First-principles data

BaMgH4 [Cmcm], at 300 K | r²SCAN | CV/V: 1.64 MJ/(m³ K) | cubic-to-harmonic force ratio in percent at classical thermal displacements: 19
zirconium(IV) molybdate [#164] | r2SCAN+rVV10 and r2SCAN | wavenumber of the most intense infrared band: 752 cm⁻¹ | intensity of the strongest IR band: 9644 km/mol | summed IR intensity ΣI_IR: 15355 km/mol | largest ωLO among the polar modes: 1017 cm⁻¹
RhK₃Cl₆ [#14] | r2SCAN+rVV10 | Pugh's ductility index (B/G): 2.07 | speed of sound (longitudinal): 3.76 km/s | shear wave velocity: 2.04 km/s | mean sound speed: 2.28 km/s | Debye temperature TD: 230 K | κph,min: 0.50 W m⁻¹ K⁻¹
BiSb₃Te₆ [#166] | r2SCAN+D4 | compression modulus: 28 GPa [measured: BiSb3Te6 (alloy, R-3m): bulk modulus = 39 GPa (ultrasonic pulse-echo)]